[r2SCAN meta-GGA] AlB₂P₂N in P3m1, #156: enthalpy of formation = -0.79 eV atom⁻¹
[r2SCAN+rVV10] CsYbSe₂ in P6₃/mmc, #194: Im ε_inter at ħω = 0.5 eV = 2.2, Im ε_inter at ħω = 0.75 eV = 4.7, Im ε_inter at ħω = 1 eV = 2.0, Im ε_inter at ħω = 1.25 eV = 0.85, Im ε_inter at ħω = 1.5 eV = 2.5, Im ε_inter at ħω = 2 eV = 0.51
[PET-OMAD-S (machine-learned potential)] GaAl3N3As in P3m1: atomic volume = 13.1 Å^3/atom
[HSE06 hybrid DFT] Ni(NO₃)₂ in R3̄, #148: largest magnitude of the magnetisation integrated over one Ni-centred atomic sphere = 1.75 μB
[r2SCAN+rVV10] GaCrSe₃ in Cmc2₁, #36, temp. 600 K: median heat-carrier MFP = 42 nm, median vg of heat-carrying phonons = 2.2 km s⁻¹, τ_median of heat-conducting phonons = 17 ps
[r2SCAN meta-GGA] La2Pt3Al4Sn in P-4m2, 119Sn Mössbauer spectrum: tin isomer shift referenced to SnO₂ or CaSnO₃ = 1.77 mm/s, quadrupole splitting ΔEQ of Sn = 1.52 mm/s, tin electric field gradient (Vzz) = -18.3 ×10²¹ V/m², Sn-site field-gradient asymmetry parameter = 0.00
[HSE06 hybrid DFT] Cu2O(SO4) in C2/c: max. atomic moment = 0.75 μB, volume magnetization μ0M = 0.00 T, magnetic energy difference ΔE = E_other − EFM (lowest-energy other order) = -6 meV per magnetic atom [measured: Cu2O(SO4) (monoclinic dolerophanite, C2/m): ordered moment = 0.86 μB (for Cu, 1.5 K, neutron powder diffraction); CuS0.5O2.5 (alloy, C2/m): saturation moment per atom = 0.0575 μB (along b, 1.5 K, neutron diffraction)]
[r2SCAN+rVV10] AgCdInSe₃ in Cm, #8: atomic volume = 27.9 Å^3/atom
[r2SCAN meta-GGA] CsNaOsO₄ in I4̄, #82, (100) biaxial strain, ε = -1.5%: lowest optical phonon frequency at Γ (imaginary shown as negative) = 72.50 cm^-1, ⟨ε∞⟩ = 2.483, long-wavelength index of refraction (isotropic average) = 1.576
[r2SCAN meta-GGA] Nd₆WO₁₂ in R3̄, #148 (remark: 4f levels left out): E_hull = 0.0 meV atom⁻¹, mass per unit volume = 7.14 g/cc, ΔEf with SOC = -3.427 eV atom⁻¹ [measured: Nd6WO12 (phase not stated): formation enthalpy = -6466 kJ/mol]
[r2SCAN+U] NiGa₂O₄ in Cm, #8: calculated energy gap = 2.05 eV [measured: NiGa2O4 (alloy, Fd-3m): band gap = 3.8 eV (film, spectroscopic ellipsometry)]
[r2SCAN meta-GGA] Hf₂Co₃Pt₃ in Pmmm, #47: Hf magnetic moment = -0.20 μB